Calculated properties

graphite (carbon) (space group P6_3/mmc, hexagonal) | DFT-LDA | volume: 9 Å³ per atom; vs experiment: volume = 8.82 Å³/atom (diffraction)
CuLiS (space group P4/nmm, tetragonal) | r2SCAN+rVV10 | density: 4.13 g/cm³ | cohesive energy: 3.78 eV/atom
CuCr4AlTe8 (space group F-43m), +1.2% uniaxial strain along [110] | DFT (PBE) | magnetic moment: 0.9 μB per atom
HfSiS (space group P4/nmm, tetragonal) | DFT (PBEsol) | product of λ and the phonons' mean square energy: 151 meV² | logarithmic mean energy of the phonons that couple: 26.3 meV